Simulation summary

## NTi
DFT-PBE results
elastic constant C44: 164.5 GPa
experiment: C44 = 163 GPa (cubic)

## trigonal BiPbTe$_{4}$ in P-3m1, no. 164
r2SCAN+rVV10 results
density: 7.48 g/cm³
cohesive energy: 2.86 eV/atom

## cubic AgAl$_{3}$ in Pm-3m, no. 221
PET-OMAD-S (machine-learned potential) results
bulk modulus: 91 GPa

## tetragonal CuRbTe$_{2}$ in P4/nmm, no. 129
r2SCAN+rVV10 results
theoretical band gap: 0.0 eV

## In2SeS in R3m, sheet, 2 layers
SevenNet-0+D3(BJ) (machine-learned potential) results
cleavage energy: 0.3 J/m2

## rhombohedral BaS$_{2}$Tl$_{2}$ in R-3m, no. 166
DFT-HSE06 results
theoretical least direct gap: 2.27 eV

## orthorhombic HgC$_{2}$H$_{6}$ in Pnnm, no. 58
r2SCAN+D3 results
density: 3.96 g/cm³

## K2Na3TlO4 in Pnnm
DFT-r2SCAN results
lowest optical vibration at Γ: 18 cm⁻¹
highest vibration at Γ, without the longitudinal shift: 545 cm⁻¹

## rhombohedral CGe$_{3}$ (11-20) in R3m, no. 160, 5.5 Å film
DFT-PBE results
density of states at the Fermi level: 0.514 states/eV per atom

## tetragonal P$_{2}$VZr$_{2}$ in I4/mmm, no. 139
the learned potential PET-OMATPES, at its own relaxed structure and not DFT's results
volume, as a learned potential alone relaxes it: 16.70 Å³ per atom
formation energy, as a learned potential alone relaxes it: -1.301 eV per atom
energy above rivals, as a learned potential alone relaxes it: 36 meV per atom

## trigonal AlSiTe$_{3}$ in P-31m, no. 162
r2SCAN+D4 results
density: 4.95 g/cm³
energy above competing phases: -21 meV/atom

## HfO$_{4}$Zr in I4$_{1}$/a, no. 88
DFT-r2SCAN results
density: 8.25 g/cm³
energy above competing phases: 38 meV/atom
cohesive energy: 7.64 eV/atom

## orthorhombic AlBN$_{2}$ in Pmc2$_{1}$, no. 26
DFT-PBE results
theoretical band gap: 4.1 eV

## 2H-SnS2 in P-3m1, -2% biaxial strain in the (0001) plane
r2SCAN+D3(BJ) results
volume: 22 Å³/atom

## BaNiO2 in #166
r2SCAN+U results
energy of formation: -1.7 eV/atom

## trigonal ClGeSb in P3m1, no. 156
r2SCAN+rVV10 results
volume: 31 Å³/atom

## delta′-Al$_{3}$Li
PET-OMAD-S (machine-learned potential) results
volume: 16 Å³/atom

## cubic GeO$_{2}$ in Fm-3m, no. 225
DFT-PBEsol results
volume: 9 Å³/atom
experiment: GeO2 (P42/mnm): volume = 9.26 Å³/atom (diffraction)

## orthorhombic CaIrSn$_{2}$ in Cmcm, no. 63
DFT-r2SCAN results
density: 8.77 g/cm³
energy above competing phases: -48 meV/atom
cohesive energy: 4.56 eV/atom
states at Fermi level: 0.34 per eV per atom

## Cd$_{3}$Sc, slab cut parallel to the (0001) plane, about 10 Å thick, with Mg for the outermost Cd
HSEsol results
theoretical band gap: 0.0 eV

## wurtz-stannite AgCd$_{2}$GaSe$_{4}$
r2SCAN+rVV10 results
energy of formation: -0.6 eV/atom

## Na5SnSb4 in P4/m
r2SCAN+rVV10 results
least plasma energy over polarisations: 3.03 eV
share of sunlight that a flat surface absorbs: 31 %
plasmonic quality −ε1/ε2 at 633 nm: 3.74
reflectance at 633 nm: 66 %

## cubic perovskite CsCdF3
r2SCAN0 results
volume: 18 Å³/atom

## NaMgAs in P4/nmm, -1.5% uniaxial strain along [100]
DFT-r2SCAN results
static permittivity: 15